[PBEsol+D3(BJ)] cubic Si3N4: E_f = -1.32 eV/atom; vs experiment: formation enthalpy -776 kJ/mol (powder, oxide melt drop solution calorimetry)
[r2SCAN] AgCo2Se4 (space group #227): asymmetry parameter of the electric field gradient at Se = 0.00
[PBEsol] Ga3NPAs (space group #44): E_f = -0.22 eV/atom
[HSE06] amorphous SiO2, interstitial Au (remark: this method failed its lab check; a learned potential made the glass; HSE06 spreads holes too much in silica; often metastable): site-to-site spread (1σ) of the (+2/+1) transition level above the valence band maximum = 0.18 eV
[r2SCAN+rVV10] VTe2 (space group #12): modulus of elasticity in shear = 20.5 GPa, elastic modulus (E) = 52.0 GPa, lateral contraction ratio ν = 0.27, D_calc = 6.56 g cm⁻³, bulk modulus B = 34.7 GPa, universal anisotropy index A^U = 1.5
[r2SCAN+rVV10] CH8AsN3O4 (space group P21/c): average Bader volume per C atom = 4.2 Å³, average Bader volume per H atom = 2.5 Å³, average Bader volume per As atom = 8.0 Å³, average Bader volume per O atom = 17.6 Å³, average Bader volume per N atom = 16.8 Å³
[r2SCAN] LaPt5Ga2 (space group #71): Drude plasma energy ħΩ_p = 4.15 eV, Fermi velocity vF (rms) = 5.26 ×10⁵ m/s, λ × ρ0 = 16.1 ×10⁻¹⁶ Ω m², plasma frequency along the direction where it is lowest = 3.11 eV, largest principal value of ωp = 4.65 eV, best-axis ρλ = 13.2 ×10⁻¹⁶ Ω m²
[r2SCAN] Mn2NiSi (space group #216): site-projected magnetic moment of Ni = 0.20 μ_B, site-projected magnetic moment of Si = 0.04 μ_B
[r2SCAN] ScPd6Pb (space group P4/mmm): smallest palladium–palladium separation d_min = 2.80 angstrom, NN Sc–Pd separation = 2.80 angstrom, NN Pd–Pb separation = 2.84 angstrom
[PBEsol] Ca3Zr2TiN6 (space group #12): isotropic shear modulus μ (Hill approximation) = 134.3 GPa, aggregate Young's modulus Y (VRH) = 322.5 GPa, Poisson's ratio from the Hill-averaged bulk and shear moduli = 0.201, polycrystalline longitudinal elastic wave velocity vl = 8.612 km s⁻¹, S-wave velocity of the polycrystalline material = 5.271 km s⁻¹
[LDA] SiSe2 (space group #227): N(E) within ~0.2 eV of EF = 0.867 states/eV per atom
[PBEsol] MgCdPb2P4 (space group #82): mean atomic volume = 26.4 Å³/atom
[r2SCAN] ZrCuSn (space group Pnma): average Bader charge of Zr = 1.35 e, average Bader charge of Cu = -0.56 e, average Bader charge of Sn = -0.78 e
[HSE06] TlMgSbBr6 (space group #163): E_f = -1.10 eV/atom
[r2SCAN+rVV10] Pa-3 CoS2(100) on Pnma Sb2Se3(100): shortest nearest-neighbor distance across the interface = 2.68 angstrom, interfacial dipole energy = 0.29 eV
[r2SCAN] BaMg11Zn (space group #12): average Bader volume per Ba atom = 30.9 Å³, average Bader volume per Mg atom = 18.6 Å³, average Bader volume per Zn atom = 54.7 Å³
[r2SCAN] BaBiO(BO3) (space group #62): electric field gradient Vzz at Ba = -4.77 ×10²¹ V/m², asymmetry parameter of the electric field gradient at Ba = 0.37, magnitude of the Ba quadrupole coupling constant = 27.2 MHz, frequency of the uppermost Ba NQR line = 13.9 MHz, electric field gradient Vzz at Bi = -97.2 ×10²¹ V/m², asymmetry parameter of the electric field gradient at Bi = 0.29
[PBEsol] marcasite-type FeSe2 (space group #58), under 8 GPa: mean atomic volume = 15.1 Å³/atom; vs experiment: FeSe2 (Pnnm) at ambient pressure: volume 16.52 Å³/atom (198 K, diffraction)
[r2SCAN] Ni3Ir (space group #194): real part of the dielectric constant at a wavelength of 633 nm = -12, Im(ε) at 633 nm = 29
[r2SCAN with spin–orbit coupling] V2O5 (space group #43), electrons in the conduction band: Seebeck coefficient at 900 K and a carrier concentration of 1e+18 cm⁻³ = -794 μV K⁻¹, Seebeck coefficient at 900 K and a carrier concentration of 1e+19 cm⁻³ = -596 μV K⁻¹, Seebeck coefficient at 900 K and a carrier concentration of 1e+20 cm⁻³ = -397 μV K⁻¹, Seebeck coefficient at 900 K and a carrier concentration of 1e+21 cm⁻³ = -199 μV K⁻¹
[r2SCAN] FeCo3Pt4 (space group #139), neutral Co-on-Fe antisite defect (Co_Fe), 32 atoms per supercell, pure elements as reference: E_form = 0.61 eV
[r2SCAN+rVV10 with HSE06 band edges] cubic Ag2O(100) deposited on trigonal La2O3(0001): VBM of Ag2O relative to La2O3 = 0.247 eV, CBM of Ag2O relative to La2O3 = -4.00 eV
[r2SCAN] MnPd4Zn3 (space group Pmmm): second-order elastic constant C11 = 184 GPa, second-order elastic constant C12 = 136 GPa, second-order elastic constant C13 = 137 GPa, second-order elastic constant C22 = 217 GPa, second-order elastic constant C23 = 115 GPa, second-order elastic constant C33 = 217 GPa
[r2SCAN] LaRhAg2 (space group #139): resistivity–mean free path product along the worst axis = 26.5 ×10⁻¹⁶ Ω m²
[r2SCAN+rVV10] CaAl2Si2-type BaMg2As2 (space group P-3m1): phonon free energy Fph(50 K) = 31 meV/atom, phonon free energy Fph(100 K) = 27 meV/atom, phonon free energy Fph(200 K) = 8 meV/atom, phonon free energy Fph(298 K) = -22 meV/atom, phonon free energy Fph(600 K) = -157 meV/atom, phonon free energy Fph(1000 K) = -396 meV/atom
[r2SCAN] Sc2TaRu3 (space group #65), (110) slab, terminated by half a layer of Ru, with Sc, Ru and Ta beneath: γ_surf = 2.61 J/m²
[EV93] TiZr3S4Se4 (space group #156): effective mass of electrons = 0.61 m0
[HSE06] VSiO3 (space group #15), (001) slab, slab thickness = 7.4 Å (remark: not the ground state): net spin moment = 0.47 μ_B/atom
[HSE06 with spin–orbit coupling] GaSb/InAs heterostructure, strained to GaSb (001): CBM of InAs relative to GaSb = -0.881 eV, VBM of GaSb relative to InAs = 0.555 eV, theoretical energy gap of GaSb = 0.589 eV, theoretical energy gap of InAs = 0.263 eV; vs experiment: the interface of GaSb with InAs: conduction band offset 0.88 eV (in size), valence band offset 0.51 eV (GaSb's edge is the higher, 300 K, from measured broken-gap overlap plus InAs gap)
[r2SCAN+rVV10 with HSE06 band edges] Ca2Sb2S5 (space group #14), Te incorporated on the Sb sublattice (Te_Sb), 4e site at (0.38, 0.66, 0.95), most favorable growth conditions for the defect (remark: further charges may be stable): formation energy ΔEf with the Fermi level at the center of the bandgap = 0.73 eV
[r2SCAN] CuF2 (space group #12): E(VB) − E(VB−1) in the spin channel of the valence-band maximum = 0.24 eV
[PET-OMat-S (machine-learned potential)] Pd2NiSn4 (space group #166), uniaxially strained by +3% along [1-100]: strain-induced change in total energy = 2.530 meV/atom, σ (uniaxial, tension positive) = 1.291 GPa